r²SCAN+rVV10 gives C16H11Cl4CsO6 [P-1] a volume per atom of 12.7 Å³/atom. In the lab, it shows a volume of 13.37 Å³/atom (200 K, diffraction).
r²SCAN predicts that HfFe6Al6 [Immm] has a volume per atom of 13.6 Å³/atom.
r²SCAN predicts that RbScF2BrCl [I4/mmm] has a volume per atom of 24.3 Å³/atom.
r²SCAN+rVV10 predicts that C13H14BrNO [P-1] has a volume per atom of 9.5 Å³/atom.
HSE06 gives MnGaAl [P42/mmc] (remark: doubtful) a volume per atom of 17.9 Å³/atom.
HSE06 gives ordered PbSnSe0.5S0.5Te [Pm] a volume per atom of 30.4 Å³/atom.
r²SCAN+rVV10 gives Ba3LaSe4 [Cmmm] a volume per atom of 33.5 Å³/atom.
PBEsol predicts that HfZrGe2As2 [P4mm] has a volume per atom of 18.2 Å³/atom.
HSE06 predicts that CdGe2O5 [C2/c] has a volume per atom of 11.4 Å³/atom.
PET-MAD-S 1.6 (machine-learned potential) predicts that LuMoO4F [P-1] has a volume per atom of 15.8 Å³/atom.
r²SCAN predicts that BaRhIrSn2 [P4/nmm] has a volume per atom of 23.3 Å³/atom.
r²SCAN predicts that Pd12Pt6Sn [R-3] has a volume per atom of 15.2 Å³/atom.
r²SCAN+D3(BJ) predicts that C9H3Cl2NO2S [C2/c] (pressurized to 4.5 GPa) has a volume per atom of 10.7 Å³/atom. As measured, C9H3Cl2NO2S (C2/c) at ambient pressure has a volume of 13.11 Å³/atom (120 K, diffraction).
r²SCAN+rVV10 predicts that K4Li2CaSiAs4 [I-42m] has a volume per atom of 25.9 Å³/atom.
CHGNet 0.3.0 (machine-learned potential) predicts that IrAg7 [Fm-3m] has a volume per atom of 17.4 Å³/atom.
r²SCAN gives Ba4RuO6 [R-3c] a volume per atom of 17.4 Å³/atom.
r²SCAN+rVV10 predicts that Cs2Rb3Na2Ag8V5O20 [I222] has a volume per atom of 15.8 Å³/atom.
r²SCAN+rVV10 gives LiPbAs [R-3m] a volume per atom of 24.1 Å³/atom.
mBEEF predicts that ordered Mg0.5Zn0.5S [P3m1] (pressurized to 4 GPa) has a volume per atom of 20.3 Å³/atom.
r²SCAN gives Au2InBi2 [P63/mmc] (at 6 GPa) a volume per atom of 24.6 Å³/atom.
PET-MAD-S 1.6 (machine-learned potential) gives Al5P4Sb [I-4] a volume per atom of 22.1 Å³/atom.
r²SCAN+U predicts that Ca2HfWO6 [P21/c] has a volume per atom of 12.4 Å³/atom.
AM05 gives Cu4Sn [I4/m] (+1.6% biaxial strain in the (001) plane) a volume per atom of 13.4 Å³/atom.
rigid-ion Morse (force field) predicts that ilmenite-type CaSnO3 (biaxially strained by -1.5% in the (0001) plane) has a volume per atom of 13.2 Å³/atom. Experimentally, unstrained CaSnO3 (R-3) has a volume of 13.29 Å³/atom (diffraction).
r²SCAN gives Ca8IrBi2 [C2/m] a volume per atom of 32.1 Å³/atom.
r²SCAN predicts that YIr2CuB [P4/mmm] has a volume per atom of 14.6 Å³/atom.
r²SCAN+rVV10 gives Ga2BiP [I-42d] a volume per atom of 25.0 Å³/atom.
LAK gives ordered In0.5Ga0.5N [R-3m] (pressurized to 1.5 GPa) a volume per atom of 11.2 Å³/atom.
PBEsol predicts that Sn5SiC6 [Cm] has a volume per atom of 15.2 Å³/atom.
r²SCAN gives TaFePd14 [P4/mmm] a volume per atom of 14.9 Å³/atom.
PET-OMat-S (machine-learned potential) predicts that Na9AsTe3 [Pm-3m] has a volume per atom of 29.9 Å³/atom.
r²SCAN gives Ca3Cu2Ge4 [C2/m] a volume per atom of 21.3 Å³/atom.